Within DFT-r2SCAN, Co3Pt2Ga8 in Cmmm is found to have a bulk modulus of 141 GPa. Within r²SCAN+rVV10, triclinic C<sub>10</sub>H<sub>10</sub>Cl<sub>2</sub>HgN<sub>6</sub>O<sub>2</sub> in P-1, no. 2 is found to have a bulk modulus of 14.5 GPa. Within DFT-r2SCAN, monoclinic Ba<sub>5</sub>PN<sub>5</sub> in C2/m, no. 12 is found to have a bulk modulus of 32.6 GPa. cubic Ti<sub>2</sub>RuIr in Fm-3m, no. 225 was studied in DFT-r2SCAN, where its bulk modulus equals 231 GPa. Within DFT-r2SCAN, rhombohedral V<sub>4</sub>Mo in R-3m, no. 166 is found to have a bulk modulus of 187 GPa. orthorhombic CuSbS<sub>2</sub> in Pnma, no. 62 was studied in r²SCAN+rVV10, where its bulk modulus equals 28.4 GPa. Measurements on CuSbS2 (Pnma) find a bulk modulus of 49 GPa (single crystal, synchrotron single-crystal XRD in neon). Within DFT-r2SCAN, orthorhombic ZrVCo in Amm2, no. 38 is found to have a bulk modulus of 142 GPa. Within DFT-r2SCAN, V6CrCo in Cmmm is found to have a bulk modulus of 199 GPa.